{"compound": "hexagonal gallium monophosphide", "system": "under an applied pressure of 6 GPa", "method": "PET-OMAD-S+D3(BJ) (machine-learned potential)", "atomic volume [Å3/atom]": 18.4, "measured": "GaP (F-43m) at ambient pressure: volume = 20.24 Å³/atom (diffraction)"}
{"compound": "NaPtAuO4 (sodium platinum gold oxide)", "space_group": "Imma, No. 74", "method": "DFT-r2SCAN", "atomic volume [Å3/atom]": 13.6}